Calculations on GaSb with PBEsol yield an average linear thermal expansion coefficient at 300 K of 6.407 ppm/K, a macroscopic Grüneisen parameter at 300 K of 0.724, a constant-pressure heat capacity (Cp) at 300 K of 47.78 J/(mol K) and an entropy at 298.15 K of 77.46 J/(mol K). In experiments on GaSb (F-43m), the linear thermal expansion coefficient is 6.7 10⁻⁶/K (300 K), the Grüneisen parameter is 0.75 (high-temperature value, thermal expansion), the heat capacity is 47.61 J/(mol K) and the standard entropy is 76.1 J/(mol K) (298 K).
With PET-OMAD-S (machine-learned potential), we obtain for chalcopyrite CuGaS2 an average linear thermal expansion coefficient at 300 K of 7.685 ppm/K, a macroscopic Grüneisen parameter at 300 K of 0.939, a constant-pressure heat capacity (Cp) at 300 K of 90.40 J/(mol K) and an entropy at 298.15 K of 119.84 J/(mol K). In experiments on it, the linear thermal expansion coefficient is 8 10⁻⁶/K (chalcopyrite, 295 K, X-ray diffraction) and the heat capacity is 89.2 J/(mol K) (single crystal).
Calculations on CoGa (R-3m) with r2SCAN yield an average linear thermal expansion coefficient at 300 K of 11.34 ppm/K, a macroscopic Grüneisen parameter at 300 K of 2.031, a constant-pressure heat capacity (Cp) at 300 K of 47.78 J/(mol K) and an entropy at 298.15 K of 57.52 J/(mol K).
Calculations on NiPt3Si8 (Pm-3m) with r2SCAN yield an average linear thermal expansion coefficient at 300 K of 9.360 ppm/K, a macroscopic Grüneisen parameter at 300 K of 1.858, a constant-pressure heat capacity (Cp) at 300 K of 270.4 J/(mol K) and an entropy at 298.15 K of 310.9 J/(mol K).